double perovskite Y$_2$NiMnO$_6$
functional: r2SCAN+U
net magnetic moment: 0.5 μB/atom
expt.: saturation moment per atom 0.497 μB (polycrystal, 5 K, magnetization up to 5 T)